DFT results

When Ca₄Bi₂Te [I4̄2d] is calculated with r2SCAN and r2SCAN+rVV10, the optical permittivity ε_opt is 9.71, the ionic contribution to the dielectric constant is 8.50, the refractive index is 3.12, the double refraction is 0.011, the optical reflectivity at photon energies below Eg is 0.264 and the optical polarizability is 38.7 Å³ per formula unit.
We ran HSE06 on BaZnGeSe₄ [Ama2] and found that its optical permittivity ε_opt is 5.45, its refractive index is 2.33, its double refraction is 0.233, its optical reflectivity at photon energies below Eg is 0.160 and its optical polarizability is 28.5 Å³ per formula unit.
When rhombohedral lanthanum aluminum oxide [R3̄c] is calculated with r2SCAN0, the optical permittivity ε_opt is 3.99, the wavenumber of the lowest optical phonon at the Γ point is 34 cm-1 and the highest Γ-point phonon frequency including LO–TO splitting is 795 cm-1. In the lab, it shows an electronic permittivity of 4.51 (perovskite, single crystal, FTIR reflectivity with factorized TO-LO fit).
We ran r2SCAN+U and HSE06 on Sr2FeSbO6 [C2/m] and found that its optical permittivity ε_opt is 4.26, its ionic contribution to the dielectric constant is 17.4, its refractive index is 2.06, its double refraction is 0.014, its optical reflectivity at photon energies below Eg is 0.121 and its optical polarizability is 15.5 Å³ per formula unit.
When BaCeO3 [Imma] is calculated with HSE06, the optical permittivity ε_opt is 4.42, the refractive index is 2.10, the double refraction is 0.026, the optical reflectivity at photon energies below Eg is 0.126 and the optical polarizability is 10.9 Å³ per formula unit.
When sapphire (aluminium oxide) is calculated with r2SCAN, the optical permittivity ε_opt is 3.06, the wavenumber of the lowest optical phonon at the Γ point is 306 cm-1 and the highest Γ-point phonon frequency including LO–TO splitting is 906 cm-1. Experimentally, it has an electronic permittivity of 3.1 (single crystal, 300 K).
When SnSeS [C2/m] is calculated with r2SCAN and r2SCAN+rVV10, the optical permittivity ε_opt is 7.26, the ionic contribution to the dielectric constant is 6.56, the refractive index is 2.70, the double refraction is 0.591, the optical reflectivity at photon energies below Eg is 0.210 and the optical polarizability is 12.1 Å³ per formula unit.
When BaSnV₂O₈ [C2/m] is calculated with r2SCAN, the optical permittivity ε_opt is 3.43, the ionic contribution to the dielectric constant is 7.77, the refractive index is 1.85, the double refraction is 0.072, the optical reflectivity at photon energies below Eg is 0.089 and the optical polarizability is 20.3 Å³ per formula unit.